First-principles data

F6 Na1 Ni2 (space group No. 44)
functional: r2SCAN+U
calculated band gap: 0.00 eV

half-Heusler HfPtGe, +0.8% uniaxial strain parallel to [001]
functional: AM05
calculated band gap: 1.15 eV

Mn1 O2 Ra1 (space group No. 64)
functional: r2SCAN+U
calculated band gap: 1.36 eV

ScGaAl2N4 (space group P4mm), +2% uniaxial strain along [001], other dimensions held
functional: r2SCAN
calculated band gap: 1.19 eV

Bi1 F6 Li3 (space group No. 225)
functional: HSE06
calculated band gap: 5.73 eV

NaAgSe (space group Pnma)
functional: r2SCAN+rVV10
calculated band gap: 0.40 eV

CsAc2CuS4 (space group Cmcm)
functional: HSE06
calculated band gap: 2.19 eV

Ba4 Ge1 Te2 (space group No. 63)
functional: HSE06
calculated band gap: 0.54 eV

Ac1 Nb1 O4 (space group No. 88)
functional: PBE0
calculated band gap: 6.91 eV

hexagonal zinc telluride (space group No. 186), +1.6% uniaxial strain parallel to [0001]
functional: GLLB-SC
calculated band gap: 2.02 eV
measured: ZnTe (P63mc): band gap = 2.3 eV (nanostructure, micro-photoluminescence of single nanowires at room temperature)

O5 Ti1 U1 (space group No. 57)
functional: HSE06+D3
calculated band gap: 2.74 eV

ordered Zr₀.₅Ti₀.₅N (space group No. 123), under biaxial strain of +0.75% in the (100) plane
functional: vdW-DF2
calculated band gap: 0.00 eV

LiOH (lithium hydroxide) (space group No. 129)
functional: HSE06+D3
calculated band gap: 6.29 eV

rock-salt NaBr (space group Fm-3m), -1% uniaxial strain along [001]
functional: HSE06@PBE
calculated band gap: 5.33 eV
measured: unstrained NaBr (NaCl structure, Fm-3m): band gap = 7.5 eV

GdNiO₃ (gadolinium nickelate) (space group No. 167)
functional: r2SCAN
calculated band gap: 0.00 eV

ordered Si₀.₁₂₅Ge₀.₈₇₅ (space group No. 215)
functional: HSE06
remark: doubtful: the step to a band edge, which was taken from another method's bands, may not hold here
calculated band gap: 0.78 eV

Hf1 Pt1 Si1 (space group No. 216), +2.4% biaxial (001) strain at constant perpendicular cell length
functional: GW (G₀W₀@PBE)
calculated band gap: 1.46 eV

Ge1 Hf3 O8 (space group No. 3)
functional: DD-r2SCANH with spin-orbit coupling
calculated band gap: 6.34 eV

Cl1 N1 Zr2 (space group No. 164)
functional: HSE06
calculated band gap: 0.00 eV

rock-salt lithium fluoride
functional: GW (G₀W₀@PBEsol)
calculated band gap: 13.49 eV
measured: band gap = 13.6 eV (NaCl structure)

hexagonal rhenium diboride, -0.5% uniaxial strain parallel to [0001]
functional: r2SCAN
calculated band gap: 0.00 eV

As2 Se2 Te1 (space group No. 12)
functional: HSE06
calculated band gap: 0.82 eV
measured: As2 Se2 Te1 (amorphous): optical gap = 1.01 eV (optical absorption edge)

Al7 Pt2 Rh4 (space group No. 166)
functional: r2SCAN
calculated band gap: 0.00 eV

GaAlAs2 (space group P3m1)
functional: PW91
calculated band gap: 0.68 eV

Bi1 Li1 Te2 (space group No. 31)
functional: r2SCAN+D4
calculated band gap: 0.37 eV

Ag1 K1 O1 (space group No. 139)
functional: an optimally tuned hybrid with spin-orbit coupling
calculated band gap: 3.53 eV

NaCl-type strontium telluride, under 0.5 GPa
functional: PBEsol
calculated band gap: 1.53 eV
measured: SrTe (Fm-3m) at ambient pressure: smallest direct gap = 3.6 eV (optical spectroscopy)

SnP2Se6 (space group R3), start: r²SCAN
functional: GW (G₀W₀@r2SCAN)
calculated band gap: 1.51 eV

Ag2 Hg1 Y1 (space group No. 59)
functional: r2SCAN+rVV10
calculated band gap: 0.00 eV

Rb2Pb2Se3 (space group I213)
functional: HSE06
calculated band gap: 1.95 eV

H2 K2 S3 Sn1 (space group No. 1)
functional: r2SCAN+rVV10
calculated band gap: 2.27 eV

BiSCl (bismuth sulfochloride) (space group No. 166)
functional: r2SCAN+rVV10
calculated band gap: 1.65 eV
measured: BiSCl (SbSI type, Pnma): band gap = 1.89 eV